{"formula": "CsLuSn2O6", "sg": "Cmcm", "xc": "r²SCAN", "remark": "without LO-TO splitting", "highest zone-center phonon [cm⁻¹]": 554}
{"formula": "Cd3Co3Fe2O12", "sg": "Ia-3d", "xc": "r²SCAN+U", "density [g/cm³]": 5.90}
{"formula": "VWCN", "sg": "R3m", "xc": "PET-MAD-S 1.6 (machine-learned potential)", "lowest optical phonon at the zone centre (negative if imaginary) [cm⁻¹]": 204.2}
{"formula": "trigonal Zr2P2S", "sg": "P-3m1", "xc": "r²SCAN", "volume [Å³ per atom]": 20}
{"formula": "ZrO2", "sg": "I4/m", "xc": "r²SCAN", "volume [Å³ per atom]": 16, "experiment": "ZrO2 (P21/c): volume 11.70 Å³/atom (diffraction)"}
{"formula": "cubic Cs2PbCl6", "sg": "Fm-3m", "xc": "r²SCAN+rVV10", "magnetic moment [μB per atom]": 0.0}
{"formula": "Be3ZnSe4", "sg": "P-43m", "xc": "GGA-PBEsol", "density [g/cm³]": 4.657, "mean distance to the nearest neighbour [Å]": 2.261, "lattice constant a [Å]": 5.261, "mean distance from Zn to its 4 nearest neighbours [Å]": 2.390, "mean distance from Be to its 4 nearest neighbours [Å]": 2.243}
{"formula": "orthorhombic FeMoO4", "sg": "Cmcm", "xc": "r²SCAN+U", "density [g/cm³]": 4.37, "energy above competing phases [meV/atom]": 18, "experiment": "FeMoO4 (β (MnMoO4 type, monoclinic), C2/m): density 4.368 g/cm³ (X-ray density)"}
{"formula": "tetragonal TiTaNbAl5", "sg": "P4/mmm", "xc": "GGA-PBEsol", "volume [Å³ per atom]": 16}
{"formula": "triclinic BaNi2Ge2O8", "sg": "P-1", "case": "double counting: following, kelvin: 600", "xc": "PBEsol+DMFT at 600 K, paramagnetic", "paramagnet's gap by DMFT [eV]": 0.3, "paramagnet's largest lasting local moment along one axis by DMFT [μB]": 1.0, "largest instantaneous local moment along one axis by DMFT [μB]": 1.33}
{"formula": "HB3O5", "sg": "P21", "xc": "GGA-PBE", "formation energy [eV per atom]": -2.0}
{"formula": "double perovskite Rb2KScF6", "sg": "Fm-3m", "xc": "r²SCAN", "density [g/cm³]": 3.34, "energy above competing phases [meV/atom]": 10, "cohesive energy [eV/atom]": 4.72}
{"formula": "orthorhombic NaSbO2", "sg": "Pca2_1", "xc": "GGA-PBE", "density [g/cm³]": 3.52, "energy above competing phases [meV/atom]": -15, "cohesive energy [eV/atom]": 3.99}
{"formula": "Cs2BaSnI6", "sg": "P4/m", "xc": "PET-OMat-S (machine-learned potential)", "lowest optical phonon at the zone centre (negative if imaginary) [cm⁻¹]": -68.87}
{"formula": "monoclinic Hf2ZrSSe5", "sg": "Cm", "case": "freestanding sheet, 2 layers thick", "xc": "r²SCAN+D3(BJ)", "cleavage energy [J/m²]": 0.3}
{"formula": "surface with H-Si-O-Si(O)(O)-OCH3 dimer units", "xc": "GGA-PBE", "strain and crowding energy [eV per dimer]": 0.31, "ionisation energy [eV]": 4.14}
{"formula": "K2MgC4", "sg": "Pn-3m", "xc": "r²SCAN", "formation energy [eV per atom]": 0.2}
{"formula": "chalcopyrite LiInTe2", "sg": "I-42d", "xc": "r²SCAN", "electronic permittivity": 6.45}
{"formula": "YNi2Si2", "sg": "I4/mmm", "xc": "GGA-PBEsol", "resistivity from phonons at 300 K (in the basal plane) [μΩ cm]": 21.15, "resistivity from phonons at 300 K (along c) [μΩ cm]": 11.66, "electron-phonon coupling constant λ": 0.410, "electrons' mean free path at 300 K [nm]": 7.152}
{"formula": "CaMnZnAs2", "sg": "P3m1", "xc": "r²SCAN", "formation energy [eV per atom]": -0.9}
{"formula": "orthorhombic Pd3Bi", "sg": "Pmma", "xc": "r²SCAN", "volume [Å³ per atom]": 17}
{"formula": "La2MgReO6", "sg": "P21/c", "xc": "r²SCAN", "density [g/cm³]": 7.72, "energy above competing phases [meV/atom]": 90, "cohesive energy [eV/atom]": 6.37}
{"formula": "monoclinic Ta4Nb2N3", "sg": "Cm", "xc": "r²SCAN", "density of states within about 0.4 eV of the Fermi level [states/eV per atom]": 0.359}
{"formula": "zinc-blende CoO", "sg": "F-43m", "xc": "GGA-PBE", "magnetic moment [μB per atom]": 0.0}
{"formula": "hexagonal Ba3FeO4", "sg": "P6_3/m", "xc": "HSE", "largest atomic moment [μB]": 3.23, "magnetisation [T]": 0.30, "lead of parallel spins over the best other order [meV per magnetic atom]": 0.0}
{"formula": "hexagonal ordered K0.5Na0.5Te", "sg": "P6_3/mmc", "xc": "r²SCAN+rVV10", "density [g/cm³]": 3.56, "energy above competing phases [meV/atom]": 58, "cohesive energy [eV/atom]": 2.66}
{"formula": "tetragonal Er2NiSb2", "sg": "P-4m2", "xc": "r²SCAN", "formation energy [eV per atom]": -1.1}
{"formula": "half-Heusler TiNiGe", "sg": "F-43m", "case": "pressure: 6 GPa", "xc": "GGA-PBEsol", "remark": "without LO-TO splitting", "highest zone-center phonon [cm⁻¹]": 306}
{"formula": "triclinic FeGe4P4", "sg": "P1", "xc": "r²SCAN", "density [g/cm³]": 5.01, "energy above competing phases [meV/atom]": 72, "cohesive energy [eV/atom]": 3.87}
{"formula": "orthorhombic Sc5Re2C7", "sg": "Cmmm", "xc": "r²SCAN+rVV10", "highest plasma frequency [eV]": 3.90, "ratio of the highest to the middle plasma frequency": 1.2}
{"formula": "zinc-blende BP", "case": "-0.75% [111] uniaxial strain", "xc": "MACE-MPA-0 (machine-learned potential)", "energy relative to the unstrained cell [meV/atom]": 0.694, "uniaxial stress, positive in tension [GPa]": -2.563}
{"formula": "rhombohedral Tl2Mo9S11", "sg": "R-3c", "xc": "r²SCAN", "magnetic moment [μB per atom]": 0.0}